DFT results

## white tin (tin), uniaxial strain ε = +1.5% along [100]
SevenNet-l3i5 (machine-learned potential) results
atomic volume: 28.5 Å³/atom
measured: unstrained Sn (I41/amd): volume 27.05 Å³/atom (diffraction)

## Cr3Al8 in C2/m, No. 12
DFT (r2SCAN) results
atomic volume: 14.8 Å³/atom

## IrCu11 in P-62m, No. 189, +3% (11-20) biaxial strain
PET-OMat-S (machine-learned potential) results
atomic volume: 12.5 Å³/atom

## CeAuPb in P63/mmc, No. 194
DFT (r2SCAN) results
atomic volume: 26.7 Å³/atom